First-principles data

We ran hybrid DFT (HSE06) on C$_{2}$H$_{8}$N$_{5}$O$_{3}$P (space group P2$_{1}$/c) and found that its calculated minimum vertical gap between the valence and conduction bands is 5.42 eV and its calculated E$_{g}$ (with SOC) is 5.42 eV.
We ran r²SCAN with independent particles and PBE0's gap, at long wavelengths on Sr2Br3F13 (space group P-1) (gap: own, wavelength: 589, thickness: 500) and found that its long-wavelength refractive index (IPA) is 1.49 and its static birefringence Δn (IPA) is 0.255.
We ran DFT (LDA) on F6 He2 Mg1 Ti1 (space group Fm$\bar{3}$m) and found that its volume is 11 A^3/atom.
We ran DFT-PBEsol on Ta5Mo (space group Cmmm) and found that its electronic density of states near the Fermi level (within about 0.2 eV) is 1.122 states/eV per atom, its polycrystalline shear modulus in the Voigt-Reuss-Hill approximation is 67.83 GPa, its Young's modulus (Voigt–Reuss–Hill average) is 184.4 GPa, its direction-averaged Drude plasma frequency is 7.071 eV, its ρ × λ (directional average) is 5.823 10⁻¹⁶ Ω m² and its Poisson's ratio (Voigt–Reuss–Hill average) is 0.359.
We ran r²SCAN+rVV10 with HSE06 band edges on NbRu(101) (P4/mmm)/MgAs$_{4}$(103) (P4$_{1}$2$_{1}$2) (remark: this method failed a lab check: a barrier's change between two metals on one substrate) and found that its Schottky barrier height for electrons is 0.61 eV and its Schottky barrier height for holes is 0.79 eV.
When the complex formed by a substitutional S impurity at the N site and a substitutional Sc impurity at the Ga site in GaN (gallium nitride) is calculated with hybrid DFT (HSE06), the E$_{bind}$ (energy cost of separating the pair) for S$_{N}^{1+}$ + Sc$_{Ga}^{0}$ -> (S$_{N}$–Sc$_{Ga}$)$^{1+}$ is 0.02 eV.
We ran r²SCAN+D3(BJ) on a 2D form of Mo1 Re1 Se4 (space group Pmmn) (2L) and found that its energy of cleavage is 0.5 J m⁻².
When Cl9 In2 Nb3 (space group C2/m) is calculated with r²SCAN + SOC, the hole-band spin splitting is 0.00 meV, the spin-splitting parameter α of the valence band is 0.00 eV Å, the SOC-induced conduction-band spin splitting is 0.00 meV and the spin-splitting parameter α of the conduction band is 0.00 eV Å.
When KBS4O14 (space group Cc) is calculated with r²SCAN + SOC, the hole-band spin splitting is 0.00 meV and the SOC-induced conduction-band spin splitting is 0.00 meV.
When Cr2 Ru1 V1 (space group F$\bar{4}$3m) is calculated with DFT (r2SCAN), the total magnetic moment per atom is 0.3 μ_B/atom.
When Al2 C1 Te1 (space group I$\bar{4}$2d) is calculated with MACE-MPA-0 (machine-learned potential), the volume is 19 A^3/atom.
When Bi1 Ca4 I1 S2 (space group I4/mmm) is calculated with DFT (LDA), the effective mass of electrons is 0.24 m0.
When Ir5 P2 Sc2 (space group P4/mmm) is calculated with DFT (r2SCAN), the interband contribution to ε$_{2}$ at 3 eV is 21 and the interband contribution to ε$_{2}$ at 5 eV is 10.
When MgGeO$_{3}$(110) (C2/c) on YI$_{3}$(0001) (R$\bar{3}$) is calculated with r²SCAN+rVV10, the work of separation is 0.219 J m⁻², the minimum atom–atom distance between film and substrate is 3.08 Å and the interface dipole barrier is 0.337 eV.
We ran TASK on N2 O8 Sr1 Ti1 (space group C2/c) and found that its calculated smallest direct gap is 2.880 eV.
When CrLaO3 (space group Pm-3m) is calculated with r²SCAN+U, the distance between the nearest chromium and oxygen atoms is 1.94 Å and the distance between the nearest lanthanum and oxygen atoms is 2.74 Å.
We ran r²SCAN shifted to the HSE06 gap on Nd1 P1 S4 (space group I4$_{1}$/acd) and found that its ordinary index n$_{o}$ at 589 nm (E ⊥ c) is 2.42 and its index of refraction for c-polarized light (589 nm) is 2.46.
When Ta4SnB3 (space group P63/mmc) is calculated with DFT (r2SCAN), the interband contribution to ε$_{2}$ at 3 eV is 18 and the interband contribution to ε$_{2}$ at 5 eV is 13.
We ran r²SCAN0 on Ba26 Mg1 O27 (space group R3m) and found that its volume is 21 A^3/atom.
When a (11$\bar{2}$0)-oriented surface of As1 Au1 H1 La1 (space group P3m1) (6.5 Å thin film) is calculated with hybrid DFT (HSE06), the valence band maximum below the vacuum level is 4.4 eV.
When B2 Ce1 Ru1 (space group Pnma) is calculated with DFT (r2SCAN), the total magnetic moment per atom is 0.0 μ_B/atom.
When NaCaUBr6 (space group P-31c) is calculated with r²SCAN+U, the E$_{f}$ is -2.0 eV per atom.
We ran DFT-PBEsol on a substitutional Fe impurity at the Si site in HP-clinoenstatite magnesium metasilicate (12.5% Fe substitution) (remark: doubtful) and found that its calculated widest band gap in the vicinity of the Fermi level is 1.692 eV. In the lab, undoped MgSiO3 (enstatite, Pbca) shows a band gap of 8.8 eV (300 K, normal-incidence specular reflectance).
We ran r²SCAN0 on Zn3In2S6 (space group P3m1) (on the r2SCAN+rVV10 structure) and found that its calculated minimum vertical gap between the valence and conduction bands is 1.57 eV. As measured, Zn3In2S6 (P3m1) has a band gap of 2.8 eV (optical absorption).